Calculations on Sn3AlZr12 (P4/mmm, tetragonal) with DFT (r2SCAN) yield a wavelength of the dip in R(λ) of 580 nm and a dip reflectance of 51 %.

Calculations on the 119Sn Mössbauer spectrum of In12SnBi7 (R-3) with r2SCAN+rVV10 yield an isomer shift at Sn nuclei (CaSnO3 or SnO2 standard) of 2.93 mm/s and a ΔE_Q(Sn) of 0.02 mm/s.

Calculations on PbFe(TeO3)2 (C2/c) with hybrid DFT (HSE06) yield a calculated min. direct gap of 2.43 eV and a calculated E_gap with SO coupling of 2.32 eV.

Calculations on Al4InCo5 (P4/mmm, tetragonal) with DFT (r2SCAN) yield a cell volume per atom of 12 Å^3/atom.

Calculations on Hf2Y2N3 (C2/m, monoclinic) with DFT (r2SCAN) yield a formation enthalpy of -1.7 eV/atom.

Calculations on free holes in In2SiTe6 (C2/c, monoclinic) with HSE06 + SOC yield a thermoelectric power at 600 K and a carrier density of 1e+18 cm⁻³ of 696 μV/K, a thermoelectric power at 600 K and a carrier density of 1e+19 cm⁻³ of 498 μV/K, a thermoelectric power at 600 K and a carrier density of 1e+20 cm⁻³ of 300 μV/K and a thermoelectric power at 600 K and a carrier density of 1e+21 cm⁻³ of 103 μV/K.

Calculations on V2Cu2BaO8 (P-1, triclinic) with r2SCAN+U yield an average Bader volume of Ba of 24.1 Å3, an average Bader volume of Cu of 9.0 Å3, an average Bader volume of V of 7.4 Å3 and an average Bader volume of O of 14.0 Å3.

Calculations on Ba4Cd2Sb3P (Cm) with r2SCAN+rVV10 yield an electron band mass of 0.73 mₑ.

With DD-RSH-CAM, we obtain for Cl substituting for O (2-fold site) in CuSiO3 (Pmma) (1 in 18) (remark: not the ground state; doubtful: the moment doesn't fit the electron count, so bands are partly filled on this k-mesh) a calculated largest spacing between adjacent energy levels near the Fermi level of 5.812 eV, a calculated E_LUMO − E_HOMO of 0.000 eV, a total spin moment per cell of 5.25 μ_B and a maximum site-projected spin moment of 0.890 μ_B. Experiment gives undoped CuSiO3 (dehydrated dioptase, R-3) a band gap of 3.52 eV (powder, 300 K, UV-VIS reflectance).

Calculations on Al4P6S18 (C2, monoclinic) (T = 300 K) with r2SCAN+rVV10 yield a median phonon group velocity (heat-carrying modes, κ_max direction) of 3.7 km/s and a median relaxation time of heat-carrying phonons along the highest-κ direction of 17 ps.

Calculations on ScY3Ge2C (Immm, orthorhombic) with DFT (r2SCAN) yield an absorption cross section per particle volume (C_abs/V) for a small sphere immersed in water, 400 to 700 nm of 16 μm²/μm³ and an absorption cross section per particle volume (C_abs/V) for a small sphere immersed in water, 700 to 1350 nm of 4.7 μm²/μm³.

With PET-OMat-S (machine-learned potential), we obtain for HfCd3Se2Br6 (P21/c, monoclinic) a bulk modulus K of 17 GPa.

Calculations on a hydrogen interstitial defect (H_i) in SnYF7 (P21/c, monoclinic) with DD-RSH-CAM yield a (−1/+1) charge transition level above the VBM of 8.86 eV and a (−1/+1) charge transition level below the CBM of 3.14 eV.

Calculations on UBr2F (R3m) with r2SCAN+rVV10 yield a magnitude of the U spin magnetic moment with spin-orbit coupling of 2.39 μ_B and a total spin magnetization with SOC of 2.89 μB per formula unit.

Calculations on GaPdNb (I4mm, tetragonal) with DFT (r2SCAN) yield a real part ε_1 of the complex permittivity for 633 nm light of 3.4 and an optical dielectric constant (imaginary part, 633 nm) of 23.

With DD-RSH-CAM with spin-orbit coupling, we obtain for X2-Y2SiO5 (C2/c) a calculated E_g of 8.2 eV. Measurements on it find an optical gap of 6.69 eV (8 K).